Computed values

| compound | symmetry | case | experimental value | theory | result |
|---|---|---|---|---|---|
| Al2PN | R3m, no. 160 | - | - | PET-OMAD-S (machine-learned potential) | absolute entropy at 298.15 K 69.00 J/(mol K) |
| Tl2Er3Sm3 | Im-3m, no. 229 | - | - | a learned potential, quasi-harmonic to first order, at constant pressure, on a structure that the potential relaxed and DFT didn't | heat capacity at constant pressure at 300 K by a learned potential 200.8 J/(mol K) |
| SrRhGa | P4/nmm | - | - | PBEsol, harmonic | ratio of upper to lower edge frequency of the lowest phonon band gap (PBEsol, 1 if no gap) 1.1; phonon zero-point energy (ZPE) with the PBEsol functional 25.6 meV atom⁻¹; vibrational contribution to the entropy at T = 298 K from DFT-PBEsol 114.0 J/(mol K) |
| BaB2O4 | P2_12_12_1, no. 19 | - | BaB2O4 (β, R3c): heat capacity = 111 J/(mol K) (single crystal, 298 K) | r2SCAN, harmonic, at constant volume | constant-volume heat capacity at 298 K (r2SCAN, harmonic approximation) 106.4 J/(mol K) |
| AlB2-type VB2 | P6/mmm, no. 191 | - | linear thermal expansion coefficient = 7.6 10⁻⁶/K, heat capacity = 46.98 J/(mol K) (298 K), standard entropy = 30.12 J/(mol K) (298.15 K) | PBEsol | average linear CTE at 300 K 5.401 ppm/°C; thermodynamic Grüneisen parameter γth at 300 K 1.470; Cp (300 K) 45.63 J/(mol K); absolute entropy at 298.15 K 30.78 J/(mol K) |
| TiSiC2 | P-4m2, no. 115 | - | - | PET-OMAD-S (machine-learned potential) | minimum optical phonon frequency ω_min at the Γ point (imaginary modes negative) 133.2 cm^-1; average linear CTE at 300 K 2.066 ppm/°C; thermodynamic Grüneisen parameter γth at 300 K 0.494; Cp (300 K) 64.92 J/(mol K); absolute entropy at 298.15 K 51.68 J/(mol K) |
| Tl2HgPd5Mg2 | R-3m, no. 166 | - | - | a learned potential, quasi-harmonic to first order, at constant pressure, on a structure that the potential relaxed and DFT didn't | heat capacity at constant pressure at 300 K by a learned potential 250 J/(mol K) |
| TaNb3C4 | Pm-3m | - | - | PET-OMAD-S (machine-learned potential) | average linear CTE at 300 K 7.642 ppm/°C; thermodynamic Grüneisen parameter γth at 300 K 2.256; Cp (300 K) 152.16 J/(mol K); absolute entropy at 298.15 K 167.52 J/(mol K) |
| Ga2BAs3O12 | I-4, no. 82 | - | - | a learned potential, harmonic, at constant volume, on a structure that the potential relaxed and DFT didn't | harmonic vibrational heat capacity at T = 298 K using a machine-learning force field (MLFF) 292 J/(mol K) |
| K2S | Fm-3m, no. 225 | - | heat capacity = 74.68 J/(mol K) (298.15 K) | PET-OMAD-S (machine-learned potential) | minimum optical phonon frequency ω_min at the Γ point (imaginary modes negative) 125.0 cm^-1; average linear CTE at 300 K 31.99 ppm/°C; thermodynamic Grüneisen parameter γth at 300 K 1.558; Cp (300 K) 75.69 J/(mol K); absolute entropy at 298.15 K 119.16 J/(mol K) |
| stishovite (SiO2) | P42/mnm | - | standard entropy = 6.13 cal/(mol K) (stishovite, 298 K) | PBEsol | absolute entropy at 298.15 K 25.272 J/(mol K) |
| AlB2-type ScB2 | - | - | Sommerfeld coefficient = 2.199 mJ/(mol K²) | r2SCAN with the coupling to phonons | r2SCAN Sommerfeld coefficient 2.62 mJ/(mol K²) |
| ordered Ge0.5Si0.5 | P6_3mc, no. 186 | temperature: 300 | - | self-consistent phonons (a learned potential corrected by r2SCAN, on DFT's structure as the potential relaxed it when warm) | vibrational entropy at 300 K from SCPH with an r2SCAN-corrected machine-learning potential 24.9 J/(mol K); lowest temperature of dynamical stability from SCPH with an r2SCAN-corrected MLIP 0.0 K; σ^A (300 K, SCPH, r2SCAN-corrected MLIP, no zero-point motion) 0.14 |
| In3La | Pm-3m, no. 221 | - | - | PET-OMAD-S (machine-learned potential) | minimum optical phonon frequency ω_min at the Γ point (imaginary modes negative) 72.42 cm^-1; average linear CTE at 300 K 19.82 ppm/°C; thermodynamic Grüneisen parameter γth at 300 K 2.204; Cp (300 K) 102.00 J/(mol K); absolute entropy at 298.15 K 191.96 J/(mol K) |
| BaBe2P2O8 | P2_1/c, no. 14 | element: Ba | - | a learned potential, harmonic, at constant volume, on a structure that the potential relaxed and DFT didn't | harmonic vibrational heat capacity at T = 298 K using a machine-learning force field (MLFF) 192 J/(mol K) |
| geikielite (TiMgO3) | R-3, no. 148 | - | linear thermal expansion coefficient = 9.2 10⁻⁶/K (313 to 673 K, commercial dielectric ceramic grade), heat capacity = 91.9 J/(mol K) (298 K), standard entropy = 74.65 J/(mol K) (298.15 K, adiabatic calorimetry) | PBEsol | average linear CTE at 300 K 8.052 ppm/°C; thermodynamic Grüneisen parameter γth at 300 K 1.389; Cp (300 K) 92.90 J/(mol K); absolute entropy at 298.15 K 75.10 J/(mol K) |